First-principles data

compound	symmetry	system	measured	functional	atomic volume [Å³ per atom]
HfZrCuSb3	P-4m2	random solid solution	-	r²SCAN	21.9
Y4Mg3Ru2	P2/m	-	-	r²SCAN	25.1
Ba8Bi6O21	P-1	-	-	r²SCAN	16.9
Hf4Si2CN	P-3m1	-	-	HSE06	15.1
ZrRuCoGe	P42/mmc	-	-	MACE-MPA-0 (machine-learned potential)	14.7
NiTiB6N6F6	P-3	-	-	r2SCAN+rVV10	10.2
Pd6Cu7	P63/mmc	-	-	r²SCAN	13.1
La3AgIn2Se8	I-42d	-	-	r²SCAN	28.3
C15H15N3O2	P-1	at 4 GPa	C15H15N3O2 (P-1) at ambient pressure: volume 9.46 Å³/atom (120 K, diffraction)	rVV10	7.7
Pr2VO4(AsO4)	I-4m2	-	-	r2SCAN+rVV10	14.6
C49 TiSi2	Cmcm	+3% uniaxial strain along [001]	unstrained TiSi2 (Fddd): volume 14.14 Å³/atom (diffraction)	PET-OMat-S (machine-learned potential)	14.6
RbFeMoO5	P21	-	-	r²SCAN	19.6